* Ti3NbRu4 (No. 123): HSE (remark: doubtful: it includes the strain energy of another functional's geometry) energy of formation -0.85 eV/atom
* (SiO2)0.683(La2O3)0.22(TiO2)0.098 glass: r²SCAN+rVV10 (remark: a learned potential made the glass; this method failed its lab check; its conductivities tend to be low) Allen-Feldman thermal conductivity at 300 K 0.644 W/(m K), thermal diffusivity at 300 K 0.324 mm²/s
* PbDyCuSe3 (No. 62): r²SCAN elastic constant (C11) 98.6 GPa, elastic constant (C12) 23.9 GPa, elastic constant (C13) 34.5 GPa, elastic constant (C22) 111 GPa, elastic constant (C23) 36.8 GPa, elastic constant (C33) 74.6 GPa
* Pd2Pt3Al3 (No. 71): r²SCAN plasma frequency 5.48 eV, rms Fermi velocity 7.07 ×10⁵ m/s, resistivity times mean free path 12.9 ×10⁻¹⁶ Ω m², lowest plasma frequency 4.81 eV, highest plasma frequency 6.57 eV, resistivity times mean free path along best axis 9.90 ×10⁻¹⁶ Ω m²
* brookite (TiO2), +2.25% shear strain between [100] and [001]: r²SCAN+D3(BJ)-ATM calculated band gap 2.74 eV; vs experiment: unstrained TiO2 (brookite, Pbca): band gap 3.0 eV
* P2O3 (No. 11): vdW-DF2 mean electron mass 2.15 m_e
* C4H5N3O5 (No. 2), -1.5% biaxial strain in the (001) plane: HSE06+D3 volume 9.6 Å³/atom; vs experiment: unstrained C4H5N3O5 (P-1): volume 9.84 Å³/atom (170 K, diffraction)
* Cu2SiS3 (No. 36): perturbation theory (r²SCAN) electronic permittivity, as AMSET was given it 7.8
* MoO3 (No. 7), at 600 K: r²SCAN median free path (heat carriers) 3.7 nm, median speed (heat carriers) 2.9 km/s, median lifetime (heat carriers) 1.3 ps
* LiBaDyTe3 (No. 63): HSE (remark: 4f levels left out) calculated least direct gap 1.72 eV, calculated band gap with spin-orbit coupling 1.25 eV, calculated least direct gap with spin-orbit coupling 1.58 eV
* Ba5Nb3O3F20 (No. 176): r²SCAN distance to the next valence band of its spin 0.00 eV, distance to the valence top of the other spin 0.00 eV
* Hf2O(AsO4)2 (No. 12): r²SCAN energy of formation -2.49 eV/atom
* Rb2NaCoF6 (Immm): r²SCAN+U net moment 0.00 μB/atom
* ThAgSn (No. 194): r²SCAN states at Fermi level with spin-orbit coupling 0.53 per eV per atom
* K3(HF)2(HSO4)(SO4) (No. 5): r²SCAN energy above hull 0.0 meV/atom, cohesive energy 4.06 eV/atom, density 2.39 g/cm³
* HfTi4Se10 (No. 164), on the lattice of HfZr4Se10: r²SCAN+rVV10 (remark: without LO-TO splitting) top optical phonon 263 cm-1
* Sr2NiGe3 (No. 25): r²SCAN bulk modulus 59 GPa
* Sr3Pt3Al (No. 63): r²SCAN field gradient Vzz (Al) 4.06 ×10²¹ V/m², field gradient's asymmetry (Al) 0.36, quadrupole coupling size (Al) 14.4 MHz, highest NQR line (Al) 4.22 MHz
* Sc2V4O9 (No. 13): r²SCAN+U bulk over shear modulus 2.48, longitudinal sound speed 8.38 km/s, transverse sound speed 4.29 km/s, mean sound speed 4.81 km/s, Debye temperature 650 K, minimum lattice thermal conductivity 1.9 W/(m K)
* MgZrZn6 (No. 38): r²SCAN energy of formation -0.19 eV/atom
* AlZr6Sn (No. 187): GGA-PBEsol density of states within about 0.2 eV of the Fermi level 0.654 states/eV per atom
* TlCuMg24Cd6S32 (No. 215): r²SCANh volume 23.1 Å³/atom
* KLaTe2(0001) slab (No. 166): r²SCAN surface energy 0.37 J/m2
* orthorhombic PdSe2 (Pbca): HSE06 with spin–orbit coupling undoped Seebeck coefficient (c, 300 K) 537 μV/K, undoped Seebeck coefficient (c, 600 K) 327 μV/K, undoped Seebeck coefficient (c, 900 K) 258 μV/K
* Ag2HgCl2F2 (No. 12): r²SCAN electrons per atom (filled shells, Ag 4d) 9.9, band centre from the valence band top (filled shells, Ag 4d) -1.30 eV, electrons per atom (filled shells, Hg 5d) 9.9, band centre from the valence band top (filled shells, Hg 5d) -5.73 eV, electrons per atom (filled shells, Cl 3p) 5.6, band centre from the valence band top (filled shells, Cl 3p) -2.93 eV
* C2H5NaO6P2Zn (No. 14): r²SCAN+rVV10 gap slope with pressure 74.8 meV/GPa, calculated gap slope with log volume -2.62 eV, calculated least direct gap slope with log volume -2.59 eV, hydrostatic bulk modulus 35.0 GPa
* AuZn2 (No. 62): r²SCAN reflectance (450 nm) 62 %, reflectance (550 nm) 58 %, reflectance (633 nm) 72 %, reflectance (650 nm) 73 %
* orthorhombic SiS2 (No. 72), chromium incorporated on the silicon sublattice: HSE transition level above valence band (0/-1) 1.60 eV, transition level below conduction band (0/-1) 2.24 eV
* Sr2Zn2O2SeS (No. 156), nitrogen incorporated on the oxygen sublattice, site 1c at 2/3 1/3 0.43: r²SCAN with HSE06 band edges zero phonon line (hole capture at charge -1) 1.69 eV, relaxation energy (hole capture at charge -1) 0.56 eV, mean phonon energy (hole capture at charge -1) 34 meV, lower bound on the Huang Rhys factor (hole capture at charge -1) 16.5, classical barrier to nonradiative capture (hole capture at charge -1) 0.57 eV, emission peak if radiative (hole capture at charge -1) 1.13 eV
* CaPtO3 (P6322): HSE06+BSE energy of the lowest bright exciton 3.498 eV
* Ca2AgScTe4 (No. 10): r²SCAN with spin–orbit coupling (remark: The undoped crystal's own electrons and holes change the coefficient by 10 μV/K or more up to 10¹⁹ per cm³ at 600 K and up to 10²⁰ at 900 K, and the second set's often at heavier doping and lower temperature too. Those values, of which some even have their sign reversed, hang on the gap, and on giving electrons and holes the same relaxation time. r2SCAN usually makes a gap too narrow. HSE06 gives these bands a gap of 0.77 eV) undoped conductivity over relaxation time (300 K) 0.0040 ×10¹⁸ per Ω m s, undoped conductivity over relaxation time (600 K) 0.24 ×10¹⁸ per Ω m s, undoped conductivity over relaxation time (900 K) 1.2 ×10¹⁸ per Ω m s
* AgCu9 (C2/m): HISS calculated band gap 0.00 eV